{"compound": "O8 Sr1 Tc2", "space_group": "R-3", "method": "r2SCAN", "root mean square atomic displacement (Sr, ∥ c, 298 K) [Å]": 0.127, "√⟨u_⊥c²⟩ of Sr at 298 K [Å]": 0.112, "root mean square atomic displacement (Tc, ∥ c, 298 K) [Å]": 0.123, "√⟨u_⊥c²⟩ of Tc at 298 K [Å]": 0.115, "root mean square atomic displacement (O, ∥ c, 298 K) [Å]": 0.166, "√⟨u_⊥c²⟩ of O at 298 K [Å]": 0.149}
{"compound": "Br1 Cl3 Ir1", "space_group": "Cc", "method": "HSE06", "computed electronic band gap [eV]": 0.71}
{"compound": "Nd3 O7 Ru1", "space_group": "Amm2", "method": "r2SCAN", "E_f [eV atom⁻¹]": -2.92}
{"compound": "Mn1 Rb1 Se2", "space_group": "I-4m2", "method": "r2SCAN+rVV10", "stiffness matrix element C11 [GPa]": 52.2, "stiffness matrix element C12 [GPa]": 15.1, "stiffness matrix element C13 [GPa]": 28.8, "stiffness matrix element C33 [GPa]": 45.9, "stiffness matrix element C44 [GPa]": 21.8, "stiffness matrix element C66 [GPa]": 12.3}
{"compound": "Cu1 Ni3", "space_group": "Pmmm", "method": "r2SCAN", "mean Bader effective charge Q_B of Ni [e]": -0.01, "mean Bader effective charge Q_B of Cu [e]": 0.02}
{"compound": "Li5 Mg1 Sb1 Te2", "space_group": "Imm2", "method": "r2SCAN+rVV10", "E_f [eV atom⁻¹]": -0.99}
{"compound": "O2 Pd1", "space_group": "P-3m1", "observed": "O2 Pd1 (rutile, P42/mnm): density 7.44 g/cm³ (powder, pycnometric)", "method": "r2SCAN+rVV10", "ΔE_hull [meV atom⁻¹]": 32, "atomization energy per atom [eV atom⁻¹]": 3.85, "density [g/cm3]": 6.89}
{"compound": "paralaurionite (Pb(OH)Cl)", "system": "missing H atom", "method": "r2SCAN+rVV10 with HSE06 band edges", "remark": "further charges may be stable", "no. of unpaired e⁻ (charge 0)": 1, "no. of unpaired e⁻ (charge -1)": 0.00}
{"compound": "CaSnO3", "space_group": "R-3", "system": "electrons", "method": "HSE06 with spin–orbit coupling", "(S²σ/τ)_max at T = 300 K [×10¹⁰ W/(m K² s)]": 2.6, "(S²σ/τ)_max at T = 600 K [×10¹⁰ W/(m K² s)]": 7.1, "(S²σ/τ)_max at T = 900 K [×10¹⁰ W/(m K² s)]": 13}
{"compound": "vertical tin monosulfide/platinum ditelluride heterostructure of monolayers", "method": "r2SCAN+rVV10 with HSE06 band edges", "ΔE_c (SnS relative to PtTe2) [eV]": 0.810}
{"compound": "Cu1 Ir1 Zn1", "space_group": "P3m1", "method": "r2SCAN", "Zn quadrupolar coupling magnitude [MHz]": 18.7, "highest Zn NQR frequency [MHz]": 5.62}
{"compound": "As1 F1 La1 Rh1", "space_group": "P4/nmm", "method": "r2SCAN", "5d orbital population per La atom (occupied states)": 1.6, "La 5d-band center vs. E_F (occupied states) [eV]": -3.65, "4f orbital population per La atom (occupied states)": 0.2, "La 4f-band center vs. E_F (occupied states) [eV]": -2.71, "4d orbital population per Rh atom (occupied states)": 8.2, "Rh 4d-band center vs. E_F (occupied states) [eV]": -3.22}
{"compound": "Ba1 Cd4 Pt2", "space_group": "P4_2/mnm", "method": "r2SCAN", "Ba 5d contribution to N(E_F) in states per eV per Ba atom": 0.43, "Pt 5d contribution to N(E_F) in states per eV per Pt atom": 0.17, "Cd 4d contribution to N(E_F) in states per eV per Cd atom": 0.006}
{"compound": "ordered PbZr0.2Ti0.8O3", "space_group": "Cmm2", "system": "missing Pb atom, site 2a at 0 0 0, in the growth that favours it most", "method": "r2SCAN with HSE06 band edges", "formation energy with the Fermi level at midgap [eV]": 0.36}
{"compound": "Ag1 Au1 Pd1 Sn1", "space_group": "P3m1", "system": "(11-20) surface, 4.6 Å film", "method": "HSE06", "remark": "doubtful: it includes the strain energy of another functional's geometry", "surface energy σ [J/m2]": 0.75}
{"compound": "Au2 Na2 Zn1", "space_group": "Immm", "method": "r2SCAN", "optical dielectric constant (real part, 633 nm)": -14, "ε_2 at 633 nm": 7.0}
{"compound": "Pnma nickel monosilicide (111) with a C2/c Ta6S(001) overlayer", "method": "r2SCAN+rVV10", "work of interfacial separation [J/m2]": 4.91, "shortest distance across the interface [Å]": 2.44, "contact potential difference [eV]": -0.810}
{"compound": "Ti2Fe3Sn", "space_group": "P63/mmc", "method": "r2SCAN", "volume scaling exponent of the magnetic moment": 1.54, "incompressibility K [GPa]": 123}
{"compound": "ScHfIn4", "space_group": "F-43m", "method": "PBEsol", "mean atomic volume [Å3/atom]": 22.0}
{"compound": "Ge9 Sb2", "space_group": "Pmma", "system": "(001) surface", "method": "RPBE", "RPBE adsorption energy of H [eV]": -0.20, "OH adsorption energy (RPBE) [eV]": -0.24, "difference in adsorption energy (H minus OH) calculated with the RPBE functional [eV]": 0.03}
{"compound": "BaSrSi4O4N4", "space_group": "P1", "method": "r2SCAN", "stiffness matrix element C44 [GPa]": 76.4, "stiffness matrix element C55 [GPa]": 36.5, "stiffness matrix element C66 [GPa]": 44.1, "stiffness matrix element C14 [GPa]": 27.3, "stiffness matrix element C15 [GPa]": 9.3, "stiffness matrix element C16 [GPa]": 11.1}
{"compound": "Co1 O7 P2 Sr1", "space_group": "P2_1/c", "system": "at 600 K", "method": "r2SCAN+U", "a-axis lattice thermal conductivity [W/mK]": 1.6, "lattice thermal conductivity κ_l in the b direction [W/mK]": 1.6, "phonon thermal conductivity parallel to c [W/mK]": 1.4}
{"compound": "Ti3AlC2 MAX phase", "observed": "shear modulus 124 GPa (295 K, pulse-echo ultrasound), Young's modulus 288 GPa (ceramic)", "method": "r2SCAN", "shear modulus G [GPa]": 139, "elastic modulus (E) [GPa]": 326}
{"compound": "Mn1 O4 V1", "space_group": "Imma", "method": "r2SCAN+U", "electron effective mass m_e* along the b direction [mₑ]": 0.63, "electron effective mass along the a axis [mₑ]": 6.7, "electron mass parallel to the c-axis [mₑ]": 10}
{"compound": "pyrochlore Tl2Ru2O7", "method": "r2SCAN", "mean atomic volume [Å3/atom]": 12.1}
{"compound": "C8H10Br2MnN4O2", "space_group": "C2/c", "method": "r2SCAN+rVV10", "O quadrupolar coupling magnitude [MHz]": 9.14, "highest O NQR frequency [MHz]": 2.50, "main component V_zz of the EFG tensor at Br [×10²¹ V/m²]": 9.76, "asymmetry parameter of the electric field gradient at Br": 0.47, "Br quadrupolar coupling magnitude [MHz]": 72.9, "highest Br NQR frequency [MHz]": 37.7}
{"compound": "ZnIn6Sn", "space_group": "C2/m", "method": "r2SCAN", "3d orbital population per Zn atom (occupied states)": 10, "Zn 3d-band center vs. E_F (occupied states) [eV]": -7.47, "5s orbital population per In atom (occupied states)": 1.3, "In 5s-band center vs. E_F (occupied states) [eV]": -4.72, "5p orbital population per In atom (occupied states)": 1.8, "In 5p-band center vs. E_F (occupied states) [eV]": -3.67}
{"compound": "O4 Pt1 Ru1", "space_group": "Cmmm", "method": "SevenNet-0 (machine-learned potential)", "mean atomic volume [Å3/atom]": 11.1}
{"compound": "Hg1 Mg5 O6", "space_group": "C2/m", "method": "MACE-MPA-0 (machine-learned potential)", "B_0 [GPa]": 140}
{"compound": "Nb1 O6 Ta2 W1", "space_group": "R3", "method": "HSE06", "density of states N(E) averaged over approximately E_F ± 0.4 eV [states/eV per atom]": 0.433}
{"compound": "Pt1 Zn4", "space_group": "I4/m", "method": "r2SCAN", "lightness (L*)": 84, "a*": 2, "yellowness (b*)": 4, "chroma in the CIE L*a*b* colour space": 5}
{"compound": "Cu3 In1 Pd6", "space_group": "P2_1/m", "method": "r2SCAN", "average Bader volume of Pd [Å3]": 16.0, "average Bader volume of Cu [Å3]": 11.2, "average Bader volume of In [Å3]": 14.5}